First-principles data

Compound; Space group; System; Functional; Remark; Result; measured
triclinic AgGaSi2AsP3; P1, no. 1; -; HSE06; -; "computed least direct gap 1.59 eV; computed band gap with spin-orbit coupling 1.51 eV"; -
LiSi2B; P42/nmc; electrons; r²SCAN + spin-orbit coupling; -; "Seebeck coefficient at 900 K (doping 1e+18 per cm³) -766 μV/K; Seebeck coefficient at 900 K (doping 1e+19 per cm³) -572 μV/K; Seebeck coefficient at 900 K (doping 1e+20 per cm³) -374 μV/K; Seebeck coefficient at 900 K (doping 1e+21 per cm³) -182 μV/K"; -
Y2RhPtIn4; Amm2; -; r2SCAN; -; "plasma frequency 4.02 eV; rms Fermi velocity 5.10 ×10⁵ m/s; resistivity times mean free path 16.5 ×10⁻¹⁶ Ω m²; lowest plasma frequency 3.77 eV; highest plasma frequency 4.30 eV; resistivity times mean free path along best axis 15.3 ×10⁻¹⁶ Ω m²"; -
monoclinic ZnSnSbAs; Cc, no. 9; -; r²SCAN+rVV10; -; "shear modulus 30.9 GPa; Young's modulus 78.5 GPa; Poisson ratio 0.27; density 5.67 g/cm³; hydrostatic bulk modulus 56.8 GPa; universal anisotropy index 0.58"; -
monoclinic Ca2HfZrN4; P2/m, no. 10; -; r2SCAN; -; "bulk over shear modulus 1.30; longitudinal sound speed 7.50 km/s; transverse sound speed 4.62 km/s; mean sound speed 5.10 km/s; Debye temperature 644 K; minimum lattice thermal conductivity 1.7 W/(m K)"; -
rhombohedral Sr2In17; R-3m, no. 166; -; r2SCAN; -; "mean Bader charge (Sr) 1.33 e; mean Bader charge (In) -0.16 e"; -
orthorhombic Sr2ZnS3; Pnma, no. 62; Zn-site vacancy (VZn), at the allowed chemical potentials that minimize its formation energy; r²SCAN with HSE06 band edges; -; formation energy with Fermi level in mid gap 0.26 eV; -
triclinic Ag4Al5; P-1, no. 2; -; r2SCAN; -; "elastic constant (C45) 0.7 GPa; elastic constant (C46) -8.3 GPa; elastic constant (C56) -3.0 GPa"; -
Ga5Al3P8; P3m1; -; r2SCAN; -; "lowest optical phonon at the zone centre (negative if imaginary) 40.55 cm⁻¹; mean lattice thermal conductivity at 300 K 53.72 W/(m K); lattice thermal conductivity across the c axis at 300 K 62.53 W/(m K); lattice thermal conductivity along the c axis at 300 K 36.09 W/(m K); mean lattice thermal conductivity at 300 K with a single isotope of each element 55.53 W/(m K)"; -
Fe3Si; I4/mmm; -; r2SCAN; -; energy of formation -0.2 eV per atom; Fe3Si (Fm-3m): formation enthalpy -93.8 kJ/mol (298 K)
tetragonal Zr2CoH5; P4/ncc, no. 130; (001)-oriented surface, terminated by CoH (out of CoH2), with 4 H beneath; r2SCAN; -; moment within spheres of topmost atoms (Co) 1.32 μB; -
melt-quenched amorphous Ga–S (29 at.% Ga and 71 at.% S); -; -; r²SCAN with HSE06's shift; a learned potential made the glass; refractive index at 1550 nm 2.175; -
tetragonal Ti2SeS2; I4/mmm, no. 139; -; r²SCAN+rVV10; -; volume 19 Å³ per atom; -
orthorhombic Gd2YNiPt2Sn3; Amm2, no. 38; -; r2SCAN; -; states at the Fermi level per eV per atom of its element (Sn 5p) 0.16; -
GaTiO3; P-3; -; Boltzmann equation in r²SCAN; -; "ratio of the best direction's lattice thermal conductivity to the worst's at 300 K by the Boltzmann equation in r2SCAN 1.33; lattice thermal conductivity in its worst direction at 300 K by the Boltzmann equation in r2SCAN 11.34 W/(m K); mean width of the phonons, as a share of their frequency, in r2SCAN at 300 K 2.9 %; mean lattice thermal conductivity at 300 K by the Boltzmann equation in r2SCAN 13.84 W/(m K)"; -
B1 AgCl; -; -; PBEsol; -; "mean electronic relative permittivity 5.522; long-wavelength refractive index (mean over directions) 2.350; birefringence (extraordinary less ordinary index) 0.000"; electronic permittivity 3.92 (298 K), refractive index 2.06 (halite structure, at 589 nm)
TiPt4; Imma; (100) surface, 7.9 Å film; r2SCAN; -; work function 5.0 eV; -
tetragonal Zn3P2S8; P-4n2, no. 118; at a temperature of 600 K; r2SCAN; -; "lattice thermal conductivity 2.1 W/(m K); isotopically pure lattice thermal conductivity 2.1 W/(m K); lattice thermal conductivity in 100 nm grains 1.5 W/(m K); lattice thermal diffusivity 1.2 mm²/s; isochoric heat capacity 1.85 MJ/(m³ K); heat capacity weighted anharmonic linewidth percent of frequency 4.4"; -
Sr3Fe2N4; Pnna; -; r2SCAN; -; distance to the next valence band of its spin 0.00 eV; -
melt-quenched amorphous InGaZnO (atomic ratio In:Ga:Zn:O = 14.3:14.3:14.3:57.1); -; Re replacing In (ReIn); HSE06; "this method failed its lab check; a learned potential made the glass"; "standard deviation over sites of the transition level above valence band (+3/+2) 0.23 eV; standard deviation over sites of the transition level above valence band (+2/+1) 0.48 eV"; -
trigonal SrNb2O6; P-31m, no. 162; -; r2SCAN; -; "hole mass (in the ab plane) 3.1 m_e; hole mass (along c) 2.1 m_e"; -
CdBr2(0001) [4H polytype] deposited on ThO2(111); -; -; r²SCAN+rVV10; -; "work of separation 0.37 J/m²; shortest distance across 3.48 Å; interface dipole -0.42 eV"; -
triclinic La6As2P3Se; P-1, no. 2; Sn replacing As (SnAs), 1/6 substitution; r²SCAN+SOC; doubtful: the average over energy may be far from the value at the Fermi level itself, and can even change the other way; density of states within about 0.4 eV of the Fermi level 0.210 states/eV per atom; -
jeppeite (K2Ti6O13); C2/m; at 600 K; r2SCAN; -; "lattice thermal conductivity 2.6 W/(m K); isotopically pure lattice thermal conductivity 2.6 W/(m K); lattice thermal conductivity in 100 nm grains 2.3 W/(m K); lattice thermal diffusivity 0.86 mm²/s; isochoric heat capacity 3.01 MJ/(m³ K); heat capacity weighted anharmonic linewidth percent of frequency 6.6"; -
tetragonal HfZrTi6Mn4; I4/mmm, no. 139; pressurized to 15 GPa; r²SCAN+rVV10+SOC; doubtful: the average over energy may be far from the value at the Fermi level itself, and can even change the other way; density of states within about 0.4 eV of the Fermi level 1.032 states/eV per atom; -
orthorhombic HfZr2In3; Cmmm, no. 65; -; r2SCAN; -; "electrons per atom (filled shells, Hf 5d) 3.0; band centre from the Fermi level (filled shells, Hf 5d) -1.74 eV; electrons per atom (filled shells, Zr 4d) 3.2; band centre from the Fermi level (filled shells, Zr 4d) -1.61 eV; electrons per atom (filled shells, In 5s) 1.0; band centre from the Fermi level (filled shells, In 5s) -6.24 eV"; -
orthorhombic FeCo14Zn; Amm2, no. 38; -; r2SCAN; -; energy of formation 0.0 eV per atom; -
monoclinic SrIrO4; C2/c, no. 15; -; r2SCAN; -; "electron mass (at 25° from c) 1.5 m_e; electron mass (along b) 3.5 m_e; electron mass (at 25° from the normal to the bc plane) 4.2 m_e"; -
CdTe; P42/mnm; -; Stillinger-Weber (force field); -; volume 37 Å³ per atom; CdTe (F-43m): volume 34.01 Å³/atom (diffraction)
stannite-type Cu2CdSnTe4; -; Ta replacing Cu (TaCu), 1/8 substitution; r²SCAN+D3(BJ)+SOC; doubtful; substitution energy 2.2 eV; -
YAuCuIn; -; thin (110)-oriented layer, film thickness ~10 Å; PBEsol; -; "lattice constant a 4.760 Å; lattice constant b 6.731 Å; mean distance to the nearest neighbour 2.848 Å; height between the outermost atoms 7.432 Å"; -
monoclinic Ba2CaBeO4; P21/c, no. 14; (001)-oriented surface; r²SCAN+rVV10; about 1.5 eV more on a face of like energy; "surface semilocal ionisation energy 2.05 eV; surface semilocal electron affinity -1.50 eV"; -